Calculated properties

MgSrRh4 in F-43m by HSE12+SOC -> D(E) averaged from about 0.2 eV below to about 0.2 eV above EF 0.626 states/eV per atom
Ni2Ge3O8 in C2/m, at 600 K by r²SCAN+U -> lattice thermal conductivity κL in the a direction 6.2 W m⁻¹ K⁻¹, lattice thermal conductivity along the b axis 8.8 W m⁻¹ K⁻¹, phonon thermal conductivity parallel to c 10 W m⁻¹ K⁻¹
AmMoO4Br in P-1 by r2SCAN meta-GGA -> ΔHf -2.43 eV/atom
Sc4RuCo in P4/mmm by r2SCAN meta-GGA (remark: doubtful: it includes the strain energy of another functional's geometry) -> ΔHf -0.38 eV/atom
SrMgCoF6 in P-31c by r²SCAN+U -> ΔHf -3.46 eV/atom
SrSe2O5 in P-1, valence-band holes by HSE06 + SOC (remark: The holes are so heavy that they may hop rather than move in bands, which the calculation assumes) -> Seebeck coefficient S at T = 900 K and doping concentration 1e+18 cm⁻³ 777 μV K⁻¹, Seebeck coefficient S at T = 900 K and doping concentration 1e+19 cm⁻³ 579 μV K⁻¹, Seebeck coefficient S at T = 900 K and doping concentration 1e+20 cm⁻³ 381 μV K⁻¹, Seebeck coefficient S at T = 900 K and doping concentration 1e+21 cm⁻³ 185 μV K⁻¹
Li2O in P42/mnm by r2SCAN meta-GGA -> static εr 7.1 [observed: Li2O (Fm-3m): static permittivity = 6 (at 7-15 GHz, before irradiation, microwave cavity perturbation)]
FeCrF5 in P-1 by r²SCAN+U -> average volume per atom 12.7 Å³/atom
cinnabar (HgS) in P3121 by r²SCAN+rVV10 -> crystal density 8.11 g/cm³, cohesive energy of the solid 2.15 eV/atom [observed: density = 8.18 g/cm³ (cinnabar (α, hexagonal)); HgS (phase not stated): cohesive energy = 2.04 eV per atom (298 K)]
PbF4 in C2/c by HSE06+D3 (remark: doubtful: two programs disagree under rev-vdW-DF2) -> average volume per atom 12.3 Å³/atom [observed: PbF4 (I4/mmm): volume = 14.48 Å³/atom (diffraction)]
ZrAuNi4 in F-43m by EAM (force field) -> Voigt-Reuss-Hill Poisson ratio ν_VRH 0.344, longitudinal wave velocity of the polycrystalline aggregate 4.743 km/s, aggregate shear-wave velocity VS 2.313 km/s, θD from elastic constants 326.4 K
Mg2ZnWN4 in I-42m by r2SCAN meta-GGA -> phonon free energy at 50 K 75 meV/atom, phonon free energy at 100 K 74 meV/atom, phonon free energy at 200 K 66 meV/atom, phonon free energy at 298 K 52 meV/atom, phonon free energy at 600 K -27 meV/atom, phonon free energy at 1000 K -185 meV/atom
Y2ScCu4Ge4 in Immm by r2SCAN meta-GGA -> real part of the relative permittivity at 633 nm 5.1, Im(ε) at 633 nm 20
sphalerite ZnTe by r²SCANh -> high-frequency relative permittivity 7.38 [observed: electronic permittivity = 7.28]
rhombohedral IrF3(10-14)/cubic Rb2Te(110) heterojunction by r²SCAN+rVV10 with HSE06 band edges -> valence band offset of IrF3 with respect to Rb2Te -1.02 eV, conduction band offset of IrF3 with respect to Rb2Te -0.31 eV
TaNbCN in C2/m by r2SCAN meta-GGA -> D(E) averaged from about 0.2 eV below to about 0.2 eV above EF 0.285 states/eV per atom